DFT results

Formula  Symmetry  Case  Method  Remark  Result  measured
wolframite-type indium tantalate (InTaO4)  -  -  r2SCAN  -  min. optical phonon freq. at Γ (imag. as negative) 108.8 cm^-1; mean coefficient of linear thermal expansion at room temperature 3.849 10⁻⁶/K; Grüneisen coefficient at a temperature of 300 K 0.850; constant-pressure heat capacity (Cp) at room temperature 113.52 J/(mol K); standard entropy at 298.15 K 114.54 J/(mol K)  -
Cu₂TiAs₂  P3̄m1, trigonal  on the lattice of Cu2HfAs2  PBEsol+DMFT  -  Sommerfeld constant 3.985 mJ/(mol K²)  -
Nb₃C₂S  P6₃/mmc, hexagonal  -  r2SCAN  -  distance to the convex hull 69 meV/atom; cohesive energy 7.05 eV atom⁻¹; total density of states (TDOS) at EF 0.36 per eV per atom; γ_bare 5.04 mJ/(mol K²); theoretical density 7.29 g cm⁻³  -
Al3BN2P2  P-4m2  -  PBEsol  -  min. optical phonon freq. at Γ (imag. as negative) 159.2 cm^-1; mean coefficient of linear thermal expansion at room temperature 3.519 10⁻⁶/K; Grüneisen coefficient at a temperature of 300 K 0.717; constant-pressure heat capacity (Cp) at room temperature 137.84 J/(mol K); standard entropy at 298.15 K 107.28 J/(mol K)  -
LaZn2  P6/mmm  -  r2SCAN  -  distance to the convex hull 28 meV/atom; cohesive energy 2.66 eV atom⁻¹; total density of states (TDOS) at EF 0.92 per eV per atom; γ_bare 6.48 mJ/(mol K²); theoretical density 6.53 g cm⁻³  -
amorphous Hf39Zr36La25 oxynitride with 40% N  -  -  r2SCAN+rVV10  a learned potential made the glass  S_vib at room temperature 2.61 k_B per atom; zero-point energy 63.0 meV/atom  -
Y₂Mn₁₂GaGe₁₁  P6mm, hexagonal  -  r2SCAN  -  distance to the convex hull 52 meV/atom; cohesive energy 3.83 eV atom⁻¹; total density of states (TDOS) at EF 0.33 per eV per atom; γ_bare 20.3 mJ/(mol K²); theoretical density 7.42 g cm⁻³  -
Y₄PtSe₃  I4/mmm, tetragonal  -  r2SCAN  -  distance to the convex hull 67 meV/atom; cohesive energy 5.54 eV atom⁻¹; total density of states (TDOS) at EF 0.65 per eV per atom; γ_bare 12.32 mJ/(mol K²); theoretical density 6.72 g cm⁻³; E_form (SOC) -1.826 eV atom⁻¹  -
TiAuZnGa  Pmmm, orthorhombic  -  r2SCAN  -  distance to the convex hull 41 meV/atom; cohesive energy 3.48 eV atom⁻¹; total density of states (TDOS) at EF 0.49 per eV per atom; γ_bare 4.64 mJ/(mol K²); theoretical density 10.09 g cm⁻³; E_form (SOC) -0.392 eV atom⁻¹  -
1T-niobium disulfide (NbS2)  -  -  PBEsol+DMFT  -  Sommerfeld constant 5.466 mJ/(mol K²)  NbS2 (P63/mmc): Sommerfeld coefficient 18.39 mJ/(mol K²) (below 10 K, from the heat capacity, on a polycrystal)
magnesium metasilicate (MgSiO3)  C2/m, monoclinic  -  r2SCAN  -  min. optical phonon freq. at Γ (imag. as negative) 157.3 cm^-1; mean coefficient of linear thermal expansion at room temperature 7.919 10⁻⁶/K; Grüneisen coefficient at a temperature of 300 K 1.194; constant-pressure heat capacity (Cp) at room temperature 80.20 J/(mol K); standard entropy at 298.15 K 62.30 J/(mol K)  MgSiO3 (orthorhombic): Grüneisen parameter 0.926 (298 K, from measured expansion, bulk modulus and heat capacity); MgSiO3 (phase not stated): linear thermal expansion coefficient 7.8 10⁻⁶/K (ceramic), heat capacity 19.56 cal/(mol K) (298 K), standard entropy 16.2 cal/(mol K) (298 K)
La₂RuRh₃As₄  P4̄m2, tetragonal  -  r2SCAN  -  distance to the convex hull 0.0 meV/atom; cohesive energy 5.22 eV atom⁻¹; total density of states (TDOS) at EF 0.42 per eV per atom; γ_bare 9.8 mJ/(mol K²); theoretical density 8.85 g cm⁻³  -
Mn₂RuSe₄  C2/m, monoclinic  -  r2SCAN  -  distance to the convex hull 135 meV/atom; cohesive energy 3.89 eV atom⁻¹; total density of states (TDOS) at EF 0.33 per eV per atom; γ_bare 5.39 mJ/(mol K²); theoretical density 6.46 g cm⁻³  -
GaCr12N6  R-3  -  r2SCAN, harmonic  -  edge wavenumber ratio ν_high/ν_low for the first gap in the r2SCAN lattice vibration spectrum (1 in the absence of a gap) 1.33; phonon zero-point energy computed with the r2SCAN functional 63.0 meV/atom; r²SCAN-calculated S_vib at 298 K 380 J/(mol K); volumetric heat capacity at 298 K in the harmonic approximation (r2SCAN) 3.4 MJ/(m³·K)  -
Sr₄CmTi₅O₁₅  C2/m, monoclinic  -  r2SCAN+U  -  distance to the convex hull 14 meV/atom; total density of states (TDOS) at EF 0.14 per eV per atom; γ_bare 0.41 ×10⁻⁴ k_B/K per atom; theoretical density 5.98 g cm⁻³; total magnetization 6.07 μB per formula unit; E_form (SOC) -3.439 eV atom⁻¹  -
Cr3N  P-6m2  on the lattice of Co3N  PBEsol+DMFT  -  Sommerfeld constant 17.216 mJ/(mol K²)  -
NaRuO₃  C2/m, monoclinic  -  PBEsol+DMFT  -  Sommerfeld constant 5.100 mJ/(mol K²)  -
MgPt4PdSb  P4/mmm  +1.5% biaxial strain in the (001) plane  PBEsol+DMFT  -  Sommerfeld constant 5.404 mJ/(mol K²)  -
IrRhIn₄  P4/mmm, tetragonal  -  PBEsol+DMFT  -  Sommerfeld constant 7.824 mJ/(mol K²)  -
IrBi₂  Pnnm, orthorhombic  -  r2SCAN+rVV10  -  distance to the convex hull 26 meV/atom; cohesive energy 4.26 eV atom⁻¹; total density of states (TDOS) at EF 0.36 per eV per atom; γ_bare 2.55 mJ/(mol K²); theoretical density 13.5 g cm⁻³; E_form (SOC) 0.028 eV atom⁻¹  -
ordered Hf₀.₅Zr₀.₅N  R3̄m, rhombohedral  -  r2SCAN  -  distance to the convex hull 50 meV/atom; cohesive energy 7.33 eV atom⁻¹; total density of states (TDOS) at EF 0.31 per eV per atom; γ_bare 1.46 mJ/(mol K²); theoretical density 10.44 g cm⁻³; E_form (SOC) -1.917 eV atom⁻¹  -
titanium trisulfide (TiS3)  P2₁/m, monoclinic  -  r2SCAN+rVV10  -  heat capacity Cv at 50 K 14.4 J/(mol K); heat capacity Cv at 100 K 42.8 J/(mol K); heat capacity Cv at 200 K 74.4 J/(mol K); heat capacity Cv at 298 K 86.4 J/(mol K); heat capacity Cv at 600 K 96.0 J/(mol K); heat capacity Cv at 1000 K 98.4 J/(mol K)  -
strontium gallate (SrGa2O4)  Pnma, orthorhombic  element: Sr  harmonic phonons in HSE06 (as a correction to r2SCAN's)  -  upper edge divided by lower edge of the lowest-frequency gap in the HSE06 phonon spectrum (set to 1 without a gap) 1; vibrational zero-point energy (ZPE) with the HSE06 hybrid functional 63.0 meV/atom; lattice vibrational entropy at 298 K from HSE06 harmonic phonons 133.0 J/(mol K); heat capacity at 298 K in the harmonic approximation (HSE06) 137.2 J/(mol K); strontium phonon band centre (HSE06 hybrid functional) 175 cm^-1; Sr mean force constant ⟨F⟩ from HSE06 183 N/m  -
BaAg3Bi2  C2/m  -  r2SCAN+rVV10  -  distance to the convex hull 66 meV/atom; cohesive energy 3.15 eV atom⁻¹; total density of states (TDOS) at EF 0.28 per eV per atom; γ_bare 3.96 mJ/(mol K²); theoretical density 8.94 g cm⁻³; E_form (SOC) -0.335 eV atom⁻¹  -